We ran HSE06+D3(BJ) on 1T-PtS2 (P-3m1) and found that its calculated band gap is 0.6 eV. Experiment gives PtS2 (P-3m1) a band gap of 0.7 eV (powder, quoted from Hulliger).
When monoclinic AlCaSiN3 (Cc, no. 9) (on the r2SCAN structure) is calculated with PBE0, the calculated band gap is 5.5 eV. In experiments on AlCaSiN3 (orthorhombic, Cmc21), the band gap is 4.91 eV.